Calculated properties

Pd3Se2 (No. 15) was studied in HSE06 hybrid DFT, where its computed band gap Eg equals 0.00 eV.

2H-GaS was studied in HSE06 hybrid DFT, where its computed band gap Eg equals 2.40 eV. In the lab, GaS (P63/mmc) shows a band gap of 2.59 eV (beta polytype, hexagonal, 77 K).

Sn3Ag2Ba (No. 191) was studied in MS-PBEl, where its computed band gap Eg equals 0.00 eV.

Within HSE06 hybrid DFT, ordered Mg0.25Cd0.25Zn0.5S (No. 111) (+2% biaxial strain in the (001) plane, other dimensions held) is found to have a computed band gap Eg of 2.97 eV.

ZnSrO2 (No. 166) (-2% biaxial strain in the (10-10) plane) was studied in HSE06 hybrid DFT, where its computed band gap Eg equals 3.89 eV. In experiments on ZnSrO2 (Pnma), the band gap is 3.95 eV (nanostructure, optical absorption edge).

UPSe (No. 129) (+1.6% uniaxial strain along [001]) was studied in DFT (PBEsol), where its computed band gap Eg equals 0.00 eV.

Within r2SCAN meta-GGA, RhNi2V (No. 59) is found to have a computed band gap Eg of 0.00 eV.

Within HSE06 hybrid DFT, NaGaIn2Br6 (R-3) (on the lattice of NaGaIn2Cl6) is found to have a computed band gap Eg of 2.32 eV.

Within HSE06 hybrid DFT, the (010) surface of Ga2PAs (P21/m) (13.7 Å film) is found to have a computed band gap Eg of 1.12 eV. Measurements on bulk Ga2PAs (alloy, F-43m) find a band gap of 2.0 eV (300 K).

Li3Zr3Rh3Sn2Si (Imm2) was studied in DD-r²SCANH with spin-orbit coupling, where its computed band gap Eg equals 1.82 eV.

Within B3LYP+SOC, CdRb2F2Br2 (No. 139) (on the lattice of Rb2CdF2Cl2) is found to have a computed band gap Eg of 4.58 eV.

Zn2Li3SbO6 (No. 12) was studied in HSE06 hybrid DFT, where its computed band gap Eg equals 4.55 eV.